DFT results

At the a Pourbaix diagram (r2SCAN+rVV10, with tabulated energies of ions and oxides) level, (BF3)3(OF2)2 (#5) (pH: 7) shows a ΔG_pbx (pH 7, 1.23 V) of 1.13 eV/atom, an atomic fraction lost to dissolution or gas evolution at pH 7 and 1.23 V (excluding O and H) of 100 % and a Pilling–Bedworth ratio for the O-containing solids formed at pH 7 and 1.23 V of 0.0.